[r2SCAN+rVV10] CuBS2 [I-42d]: cell volume per atom = 13.9 Å³ per atom
[DFT-r2SCAN] Sc14HfAl intermetallic [Amm2, No. 38]: cell volume per atom = 24.0 Å³ per atom
[SOGGA] titanium molybdenum tungsten carbide Ti2Mo3WC3 [P3m1, No. 156]: cell volume per atom = 12.2 Å³ per atom
[MS2] K3SbS4 [Cmc21]: cell volume per atom = 29.4 Å³ per atom [experimental value: volume 29.12 Å³/atom (diffraction)]
[rev-vdW-DF2] hafnium platinum selenide Hf2PtSe6 [R-3, No. 148]: cell volume per atom = 24.0 Å³ per atom
[DFT-r2SCAN] gold arsenide AuAs2 [Pa-3, No. 205]: cell volume per atom = 20.4 Å³ per atom
[DFT-r2SCAN] Cu2 Hg1 Se1 Sn1 Te3 [Cm, No. 8]: cell volume per atom = 28.8 Å³ per atom
[rev-vdW-DF2] AuBr (gold(I) bromide) [Cmme, No. 67]: cell volume per atom = 28.0 Å³ per atom [experimental value: AuBr (I41/amd): volume 27.85 Å³/atom (diffraction)]
[DFT-HSE06] Au2CuSn intermetallic [R3m, No. 160], under biaxial strain of -1% in the (10-10) plane: cell volume per atom = 19.0 Å³ per atom
[DFT-r2SCAN] schreibersite (triiron phosphide): cell volume per atom = 11.4 Å³ per atom
[MACE-MPA-0 (machine-learned potential)] L12 CrPt3 [Pm-3m, No. 221]: cell volume per atom = 15.1 Å³ per atom [experimental value: volume 14.52 Å³/atom (diffraction)]
[r2SCAN+rVV10] actinium indium selenide AcInSe3 [C2/m, No. 12]: cell volume per atom = 29.8 Å³ per atom
[DFT-PBEsol] calcium phosphide Ca5P8 [C2/m, No. 12], under biaxial strain of -1% in the (001) plane: cell volume per atom = 21.5 Å³ per atom
[r2SCAN+U] barium lanthanum iron oxide BaLaFeO4 [I4mm, No. 107]: cell volume per atom = 14.5 Å³ per atom
[rev-vdW-DF2] Sr3PdAs4 [Immm]: cell volume per atom = 27.1 Å³ per atom
[DFT-r2SCAN] strontium platinum oxide Sr4PtO6 [R-3c, No. 167]: cell volume per atom = 14.9 Å³ per atom [experimental value: volume 14.81 Å³/atom (diffraction)]
[PBEsol+D3(BJ)] C1 Cd1 F1 K1 O3 [P-6m2, No. 187]: cell volume per atom = 13.6 Å³ per atom [experimental value: volume 14.44 Å³/atom (293 K, diffraction)]
[DFT-PBEsol] La2Ni4ZnGa3 intermetallic [P-4m2, No. 115], under uniaxial strain of +1.2% in the [110] direction: cell volume per atom = 16.9 Å³ per atom
[DFT-r2SCAN] F2 O1 Ru1 [P21/c, No. 14]: cell volume per atom = 12.9 Å³ per atom
[HSE06+D3(BJ)] 1T-TaSe2 [P-3m1], -2% uniaxial strain along [1-100]: cell volume per atom = 19.9 Å³ per atom [experimental value: unstrained TaSe2 (P63/mmc): volume 21.58 Å³/atom (diffraction)]
[r2SCAN+U+rVV10] iron rhodium bromide Fe2RhBr8 [Cm, No. 8]: cell volume per atom = 28.9 Å³ per atom
[DFT-r2SCAN] HgTaPd intermetallic [P4/nmm, No. 129]: cell volume per atom = 18.4 Å³ per atom
[DFT-PBEsol] A15 trivanadium silicide [Pm-3n, No. 223]: cell volume per atom = 12.6 Å³ per atom [experimental value: volume 13.30 Å³/atom (diffraction)]
[DFT-r2SCAN] nickel zinc germanide Ni2ZnGe [Fm-3m, No. 225]: cell volume per atom = 11.8 Å³ per atom
[DFT-PBEsol] perovskite potassium tantalate, under biaxial strain of -2% in the (110) plane: cell volume per atom = 12.4 Å³ per atom [experimental value: unstrained KTaO3 (Pm-3m): volume 12.69 Å³/atom (298 K, diffraction)]
[DFT-HSE06] barium iridium palladium oxide BaIrPdO6 [P312, No. 149], under biaxial strain of -2.4% in the (0001) plane: cell volume per atom = 14.6 Å³ per atom
[DFT-PBEsol] Ir5Au intermetallic [Cmmm, No. 65]: cell volume per atom = 14.6 Å³ per atom
[DFT (LDA)] Al2 As3 B3 Sb2 [Imm2, No. 44], at 16 GPa: cell volume per atom = 16.2 Å³ per atom
[HSEsol] Mg4Zn2As3N9 [Cmc21]: cell volume per atom = 11.6 Å³ per atom
[DFT-r2SCAN] Zn2AlNSe2 [Cmc21]: cell volume per atom = 17.9 Å³ per atom
[PET-OMat-S+D3(BJ) (machine-learned potential)] rubidium lead cadmium selenide Rb2PbCd2Se4 [C2/m, No. 12], under uniaxial strain of +3% in the [010] direction: cell volume per atom = 31.1 Å³ per atom
[r2SCAN+D3(BJ)] Al4PAsSb2 [Pmm2]: cell volume per atom = 25.0 Å³ per atom